When CuSbS2 (Pnma) is measured, the band gap is 1.5 eV. We ran RS-DDH on chalcostibite CuSbS2 (Pnma) and found that its computed bandgap energy is 1.48 eV.
When GaZn$_{2}$AgS$_{4}$ (I$\bar{4}$2m) is calculated with r²SCAN, the electron band mass is 0.20 m_e.
Measurements on Mn5Si3 (P63/mcm) find a volume of 12.38 Å³/atom (diffraction). We ran r²SCAN on Mn$_{5}$Si$_{3}$ (I4/mcm) and found that its volume per atom is 12.8 Å3/atom.
When CdPSe$_{3}$/PtTeSe bilayer is calculated with r²SCAN+rVV10 with HSE06 band edges (remark: this method failed a lab check: barrier for holes), the valence-band edge of the bottom layer above that of the top layer is 0.637 eV.
When SnMoTi$_{2}$ (P4/mmm) is calculated with r²SCAN, the electron occupation of the 5p subshell per tin atom is 3.1 and the normalized first moment of the occupied Sn 5p projected density of states about E$_{F}$ is -3.48 eV.
When PtIn$_{2}$(110) [Fm$\bar{3}$m] grown on NbSb$_{2}$(001) [C2/m] is calculated with r²SCAN+rVV10, the work of separation per unit area is 2.11 J m-2, the shortest distance across the interface is 2.68 angstrom and the contact potential difference Φ(film) − Φ(substrate) is 0.76 eV.
When Hg$_{3}$FrF$_{7}$ (C2/m) is calculated with HSE06, the computed bandgap energy is 2.92 eV.
We ran PBEsol on MnAl2GeO6 (R3) and found that its enthalpy of formation is -2.30 eV/atom.
When Sn$_{3}$YLa$_{4}$ (I4/mcm) is calculated with r²SCAN, the ⟨μ$_{spin}$(Y)⟩ including induced moments is 1.7 μ_B.
Experimentally, InCuSe2 (I-42d) has a band gap of 1.06 eV, a band gap of 1.04 eV (chalcopyrite, single crystal, 300 K, spectroscopic ellipsometry) and a density of 5.77 g/cm³ (chalcopyrite). When α-InCuSe$_{2}$ is calculated with HSEsol, the computed smallest direct gap is 0.80 eV, the computed E$_{g}$ (with SOC) is 0.71 eV, the theoretical density is 5.83 g/cm3 and the formation energy ΔE$_{cp}$ relative to the most competing phases is -71 meV/atom.
We ran TASK on IrRbSe$_{2}$ (P$\bar{3}$m1) and found that its direction-averaged hole mass m$_{h}$ (harmonic mean) is 0.910 m_e.
We ran r²SCAN on TiYO$_{3}$Br (C2/m) and found that its energy separation between the two highest valence bands is 0.00 eV.
We ran r²SCAN+rVV10 on C$_{10}$H$_{11}$N$_{3}$O (Cc) and found that its enthalpy of formation is -0.06 eV/atom.
We ran r²SCAN on Rh$_{2}$WTi$_{3}$ (P4/mmm) and found that its bulk modulus is 204 GPa.
When the (1 1 0) surface of NaCl-type LaS (top layer LaS, then LaS) is calculated with r²SCAN+rVV10, the outward displacement of the outermost La atoms relative to the slab centre is -0.18 angstrom and the outward displacement of the outermost S atoms relative to the slab centre is 0.04 angstrom.
When InNb$_{3}$ (P4/mmm) is calculated with rev-vdW-DF2 (remark: doubtful: it includes the strain energy of another functional's geometry), the enthalpy of formation is -0.02 eV/atom.